First-principles data

When CaGeBr6 (space group Fm-3m) is calculated with HSE06, the calculated smallest direct gap is 0.970 eV. When Na3TbAc2S6 (space group C2/m) is calculated with r²SCAN+rVV10 shifted to the HSE06 gap (remark: 4f levels left out), the onset of direct absorption at 1 per μm is 3.85 eV, the calculated onset above band gap is 0.45 eV, the onset of direct absorption at 10 per μm is 3.96 eV, the direct absorption at 589 nm is 0.00 per μm and the efficiency of an ideal solar cell 0.5 μm thick by direct absorption is 0.2 %. We ran PET-OMAD-S (machine-learned potential) on La4AgAuSn4 (space group Cm) and found that its shear modulus (Hill average) is 21.61 GPa, its Young's modulus (Hill average) is 58.23 GPa, its Poisson's ratio (Hill average) is 0.347, its longitudinal speed of sound in a polycrystal is 3.368 km/s, its transverse speed of sound in a polycrystal is 1.630 km/s and its elastic Debye temperature is 181.2 K. We ran r2SCAN on Ba4CuAu3 (space group Pmm2, #25) and found that its unscreened plasma energy of free electrons is 3.64 eV, its least unscreened plasma energy over polarisations is 2.67 eV, its lowest plasmon is 7.12 eV, its plasmonic quality −ε1/ε2 at 633 nm is 0.64, its sunlight absorbed by an opaque piece is 46 % and its daylight through a 10 nm film is 53 %. When La4Ir (space group I4_1/amd, #141) is calculated with r2SCAN, the volume is 35.3 Å³ per atom. When Y4CuAg3 (space group P4/mmm, #123) is calculated with r2SCAN, the interband ε2 (0.5 eV) is 56, the interband ε2 (0.75 eV) is 52, the interband ε2 (1 eV) is 26, the interband ε2 (1.25 eV) is 11, the interband ε2 (1.5 eV) is 6.7 and the interband ε2 (2 eV) is 5.9. When TlGdTe2 (space group R-3m, #166) is calculated with r²SCAN+SOC, the orbital moments (spins along a, Gd) is 0.022 μB. When GeO (space group P212121) is calculated with r²SCAN shifted to the HSE06 gap, the calculated onset above band gap is 0.03 eV, the onset of direct absorption at 10 per μm is 3.05 eV, the direct absorption at 589 nm is 5.1 per μm and the efficiency of an ideal solar cell 0.5 μm thick by direct absorption is 28.5 %. When GeTeCl (space group P-1, #2) is calculated with r²SCAN+rVV10, the energy above hull is 60 meV/atom, the cohesive energy is 3.08 eV/atom, the density is 4.58 g/cm³ and the formation energy with spin-orbit coupling is -0.453 eV/atom. Experimentally, Be2C (Fm-3m) has a refractive index of 2.635. When Be2C (space group Fm-3m) is calculated with r²SCAN shifted to the HSE06 gap, the refractive index at long wavelengths is 2.51, the electronic permittivity is 6.29, the refractive index at 589 nm is 2.57, the onset of direct absorption at 1 per μm is 5.14 eV, the calculated onset above band gap is 3.23 eV and the onset of direct absorption at 10 per μm is 5.30 eV. When Sc3Se2S2 (space group C2/m, #12) is calculated with r2SCAN, the density of states within about 0.2 eV of the Fermi level is 0.436 states/eV per atom. When Na2MnInCl6 (space group R3) is calculated with r²SCAN+U+rVV10, the net moment is 0.40 μB per atom. We ran r²SCAN with HSE06 band edges on the C_N defect in Sr2GaGeN (space group P2_1/m, #11) (at the chemical potential limit most favorable to the defect) and found that its formation energy with Fermi level in mid gap is 2.35 eV. We ran r2SCAN on cubic Ba2BiSbO6 (remark: has imaginary modes) and found that its most imaginary phonon frequency is -104 cm-1 and its highest phonon frequency is 712 cm-1. Experimentally, Ba3SiO5 (I4/mcm) has a volume of 16.62 Å³/atom (diffraction). When tribarium silicate (space group P-43m, #215) is calculated with r²SCAN+D4, the volume is 18.2 Å³ per atom. When LaAg5 (space group F-43m, #216) is calculated with HSE06, the lowest optical phonon at the zone centre (negative if imaginary) is 56.01 cm⁻¹. When Sn3S2Te4 (space group P3m1, #156) is calculated with LDA, the density of states within about 0.2 eV of the Fermi level is 0.358 states/eV per atom. We ran r2SCAN on CsNpV2O8 (space group C2/m, #12) and found that its electron density of states mass is 3.7 m_e, its effective density of conduction states at 300 K is 1.8e+20 per cm³, its distance to the next conduction band of its spin is 0.00 eV, its distance to the conduction bottom of the other spin is 0.48 eV, its hole mass is 4.4 m_e and its hole density of states mass is 4.5 m_e. We ran r2SCAN on CoIrGe2 (space group Pmn21) (+2% uniaxial strain along [010]) and found that its lowest optical phonon at the zone centre (negative if imaginary) is 84.12 cm⁻¹. When Y4Ge2N (space group I4/mmm, #139) is calculated with r2SCAN, the bulk modulus is 89 GPa. When In substituting for Ti in AlB2-type TiB2 (space group P6/mmm) (1 in 8) is calculated with vdW-DF-cx, the density of states within about 0.4 eV of the Fermi level is 0.163 states/eV per atom. When Sc11Ir4 (space group Fm-3m, #225) is calculated with r2SCAN, the states at Fermi level with spin-orbit coupling is 0.80 per eV per atom and the cohesive energy with spin-orbit coupling is 5.39 eV/atom. When potassium plumbate (space group Cmc2_1, #36) is calculated with r2SCAN, the distance to the next valence band is 0.02 eV. We ran PET-OMat-S (machine-learned potential) on wurtzite magnesium selenide (under biaxial strain of -4.5% in the (10-10) plane) and found that its lowest optical phonon at the zone centre (negative if imaginary) is 52.41 cm⁻¹.